Simulation summary

r2SCAN gives tetragonal molybdenum nickel boride a reflectance (450 nm) of 54 %, a reflectance (550 nm) of 53 %, a reflectance (633 nm) of 57 % and a reflectance (650 nm) of 59 %.
r²SCAN+rVV10, with PBEsol+U's ε∞ predicts that Cd2MnTe3 in P3m1 has a highest vibration at Γ, with the longitudinal shift of 201 cm⁻¹.
the study of a defect (r²SCAN, against HSE06's band edges) predicts that interstitial H in BaCu2TeSe in Pnma, #62 has a defect's formation energy in mid-gap, under the growth that favours it of 1.69 eV.
SevenNet-l3i5 (machine-learned potential) predicts that HfTaCSi in R3m, #160 has a bulk modulus of 172 GPa.
r2SCAN gives GaNb3O9 in Pmc21, #26 a mean electron mass of 1.50 m_e.
r²SCAN+rVV10 predicts that the (101) face of β-bismuth arsenate has a surface energy of 0.76 J/m2.
r2SCAN gives Co3Ni2Ir6 in P-1 a states at the Fermi level per eV per atom of its element (Co 3d) of 0.94, a states at the Fermi level per eV per atom of its element (Ni 3d) of 0.75 and a states at the Fermi level per eV per atom of its element (Ir 5d) of 0.80.
r2SCAN predicts that MgTiPd2Al2 in P-3m1, #164 has a resistivity times mean free path along worst axis of 16.2 ×10⁻¹⁶ Ω m².
r2SCAN predicts that Ag6PtF12 in R-3, #148 has a rms displacement at 298 K (Ag, c) of 0.134 Å, a rms displacement at 298 K (Ag, perpendicular to c) of 0.143 Å, a rms displacement at 298 K (Pt, c) of 0.106 Å, a rms displacement at 298 K (Pt, perpendicular to c) of 0.115 Å, a rms displacement at 298 K (F, c) of 0.170 Å and a rms displacement at 298 K (F, perpendicular to c) of 0.171 Å.
PBEsol gives a Mn-for-Rh substitution in L12 TaRh3 (substitution level 1/24) a density of states within about 0.4 eV of the Fermi level of 0.623 states/eV per atom, a spin polarisation near the Fermi level of -0.35 %, a net spin moment of the cell of 2.025 μB and a largest spin moment on one atom of 2.224 μB.
r2SCAN predicts that erbium orthovanadate (ErVO4) in I41/a, #88 (remark: without LO-TO splitting) has a top optical phonon of 849 cm-1. Measurements on ErVO4 (I41/amd) find a highest zone-centre phonon of 890 cm⁻¹ (Raman).
r2SCAN gives CePd2Al in Pnma, #62 a field gradient Vzz (Pd) of -8.52 ×10²¹ V/m², a field gradient's asymmetry (Pd) of 0.83, a quadrupole coupling size (Pd) of 136 MHz, a highest NQR line (Pd) of 37.0 MHz, a field gradient Vzz (Al) of 2.05 ×10²¹ V/m² and a field gradient's asymmetry (Al) of 0.09.
r2SCAN predicts that BaCaAu2In2 in P-3m1, #164 has a colour CIELAB (L*) of 82, a colour CIELAB (a*) of -6, a colour CIELAB (b*) of 7 and a colour CIELAB (C*) of 9.
vdW-DF-cx predicts that a neutral Y-on-Al antisite defect (next to 5 Al, 2 Y and 3 Zn) in Y3Zn4Al7 in P-1, #2 (28 atoms per supercell, pure elements as reference) (remark: doubtful: it includes the strain energy of another functional's geometry) has a defect formation energy of 1.37 eV.
HSE06 gives the (210) face of cubic perovskite calcium titanate (outermost layer TiO2, subsurface CaO, from the bulk band edges) a surface ionization energy of 6.64 eV.
r2SCAN gives Mg2CdZnO4 in I-42m, #121 a lattice thermal conductivity along a at 300 K by the Boltzmann equation in r2SCAN of 25.48 W/(m K), a lattice thermal conductivity along b at 300 K by the Boltzmann equation in r2SCAN of 25.48 W/(m K), a lattice thermal conductivity along c at 300 K by the Boltzmann equation in r2SCAN of 14.43 W/(m K), a free path beyond which half of the heat is carried at 300 K by the Boltzmann equation in r2SCAN of 71.3 nm, a mean lattice thermal conductivity with one isotope of each element at 300 K by the Boltzmann equation in r2SCAN of 23.01 W/(m K) and a share of the heat-carrying phonons' scattering that is by four-phonon collisions at 300 K by the Boltzmann equation in r2SCAN of 6.6 %.
r2SCAN predicts that a neutral vacancy on the Ca sublattice in Ca2SnGe2 in P4/mbm, #127 (Ca-rich conditions) has a unrelaxed formation energy of 3.25 eV.
r2SCAN gives CuMnIO6 in P42nm an electron density of states mass of 6.2 m_e, an effective density of conduction states at 300 K of 3.9e+20 per cm³, a distance to the next conduction band of its spin of 0.07 eV, a hole mass of 3.8 m_e, a hole density of states mass of 5.1 m_e and an effective density of valence states at 300 K of 2.9e+20 per cm³.
r2SCAN gives Rb4SSe in R-3m, #166 a lowest optical phonon at the zone centre (negative if imaginary) of 42.22 cm⁻¹, a mean lattice thermal conductivity at 300 K of 1.792 W/(m K), a lattice thermal conductivity across the c axis at 300 K of 1.805 W/(m K), a lattice thermal conductivity along the c axis at 300 K of 1.766 W/(m K) and a mean lattice thermal conductivity at 300 K with a single isotope of each element of 1.799 W/(m K).
r2SCAN predicts that Y3In5 in Cmcm has a root mean square Fermi speed of 0.47 ×10⁶ m/s, a coupling weighted logarithmic mean phonon energy of 10 meV, a coupling weighted root mean square phonon energy of 13 meV, a lambda times mean square phonon energy of 60 meV², a phonon energy below which half of lambda lies of 11 meV and a highest phonon energy of 22 meV.
r²SCAN+rVV10 gives Sr2SnBi4 in I4/mmm a resistivity times mean free path along worst axis of 26.3 ×10⁻¹⁶ Ω m².
PBEsol gives AgBi3S5 in C2/m (+3% biaxial strain in the (100) plane) (remark: doubtful: the gap is so narrow that the bands may be inverted) a mean electron mass of 0.23 m_e.
r²SCAN+U predicts that Ho2CuB4O10 in P21/c, #14 has an energy of formation of -2.96 eV/atom.
r²SCAN with HSE06 band edges predicts that a vacancy on the Zn sublattice in MgZn4Se5 in P3m1, #156 (Wyckoff site 1b, x = 1/3, y = 2/3, z = 0.7) has a unpaired electrons (charge +2) of 0.00, a unpaired electrons (charge -1) of 1 and a unpaired electrons (charge -2) of 0.00.